Calculated properties

[r2SCAN meta-GGA] Mg16PdAl12 in R3m, #160: nearest neighbours (Mg–Pd) = 2.61 Å, nearest neighbours (Al–Al) = 2.65 Å, nearest neighbours (Mg–Al) = 2.86 Å, nearest neighbours (Mg–Mg) = 2.96 Å
[r2SCAN meta-GGA] Cs3K2LiBi2 in R-3m: mean electron mass = 0.16 m_e
[r2SCAN+U] La18Ni12O41 in Cm, #8: shear modulus = 67 GPa, Young's modulus = 173 GPa
[HSE06 hybrid DFT] vacancy-ordered double perovskite Rb2SnCl6: volume = 31 Å³/atom; vs observed: volume = 28.94 Å³/atom (diffraction)
[vdW-DF3-opt2] ordered Hf0.5Zr0.5S in Pmma, #51: volume = 17 Å³/atom
[HSE06 hybrid DFT] Ag3SO4F in P-43m, at 4 GPa: lowest optical phonon at the zone centre (negative if imaginary) = 32.01 cm⁻¹
[HSE06 hybrid DFT] δ′-SrSiO3, Li-for-Sr substitution (Li(Sr)), crystallographic site 4e, x/a = 0.22, y/b = 0.1, z/c = 0.13 (remark: further charges may be stable): transition level above valence band (+1/0) = 0.50 eV, transition level below conduction band (+1/0) = 6.01 eV, transition level above valence band (0/-1) = 0.83 eV, transition level below conduction band (0/-1) = 5.68 eV
[HSE06 with spin-orbit coupling] (NS2)(AsF6) in C2/m, #12: valley splitting of the valence edge in HSE06 = 0.000 meV, share of Rashba's pattern in the conduction edge's spins in HSE06 = 0.00 %, share of Rashba's pattern in the valence edge's spins in HSE06 = 0.00 %
[r2SCAN meta-GGA] Sr3V2H2O5 in Immm, #71: hole mass (along b) = 1.8 m_e, hole mass (along a) = 5.4 m_e, hole mass (along c) = 17 m_e
[r2SCAN+U] Co2Mn3Fe(PO4)6 in P1, #1: electrons per atom (filled shells, Co 3d) = 7.1, band centre from the valence band top (filled shells, Co 3d) = -3.16 eV, electrons per atom (filled shells, Mn 3d) = 4.8, band centre from the valence band top (filled shells, Mn 3d) = -4.74 eV, electrons per atom (filled shells, Fe 3d) = 5.6, band centre from the valence band top (filled shells, Fe 3d) = -6.42 eV
[r2SCAN+rVV10] Rb2Hg2PdCl8 in C2/m, #12: highest phonon frequency = 345 cm-1, highest longitudinal phonon frequency at gamma = 345 cm-1, mean phonon frequency = 136 cm-1, Debye temperature of the mean phonon frequency = 261 K, widest phonon gap = 68 cm-1, zero point energy = 25.3 meV/atom
[r2SCAN meta-GGA] La7Co2Ag2 in Imm2: states at the Fermi level = 0.99 per eV per atom
[r2SCAN meta-GGA] YS2 in C2/m, at 600 K: frequency below which heat is carried in 100 nm grains (50%) = 82 cm-1, frequency below which heat is carried in 100 nm grains (90%) = 171 cm-1
[MACE-MPA-0 (machine-learned potential)] Al3BN2Sb2 in P3m1, #156: volume = 17 Å³/atom
[SevenNet-l3i5 (machine-learned potential)] TaV2C3 in P-6m2, #187: lowest optical phonon at the zone centre (negative if imaginary) = 68.36 cm⁻¹
[r2SCAN+rVV10 with HSE06 band edges] cubic YMg(100) on top of hexagonal GaN(11-20) (remark: this method failed a lab check: a barrier's change between two metals on one substrate): electron barrier = 1.24 eV, hole barrier = 1.96 eV
[HSE06 hybrid DFT] hexagonal AlN(0001)B on 6H SiC(0001)A, lattice match 3 (remark: this method missed its lab check): valence offset (film less substrate) = -2.31 eV, conduction offset (film less substrate) = 0.42 eV
[r2SCAN meta-GGA] Zr3NiAl3Si2 in P-62m: states at the Fermi level = 0.56 per eV per atom
[r2SCAN with HSE06 band edges] ordered Ba0.5Sr0.5AgTeF in P4mm, #99, Li-for-Sr substitution (Li(Sr)): transition level above valence band (0/-1) = 0.07 eV, transition level below conduction band (0/-1) = 2.22 eV
[HSE06+SOC] AgGa5Se4S4 in P-42m, #111: undoped Seebeck coefficient (a, 900 K) = -296 μV/K, undoped Seebeck coefficient (c, 900 K) = -899 μV/K
[DFT (PBEsol)] GaGePb in R-3m: density of states within about 0.2 eV of the Fermi level = 0.331 states/eV per atom, elastic constant C11 = 42.41 GPa, elastic constant C12 = 49.50 GPa, elastic constant C13 = 32.35 GPa, elastic constant C33 = 84.46 GPa, elastic constant C44 = 16.07 GPa
[r2SCAN meta-GGA] Sr8Co3Ru in Pm-3m (remark: doubtful; without LO-TO splitting): top optical phonon = 133 cm-1
[r2SCAN meta-GGA] CaPtGe2 in Cmcm, #63: colour CIELAB (L*) = 74, colour CIELAB (a*) = 1, colour CIELAB (b*) = 5, colour CIELAB (C*) = 5
[r2SCAN meta-GGA] C7H6N2S2 in P2_1/c, #14: r2SCAN gap without the coupling = 2.87 eV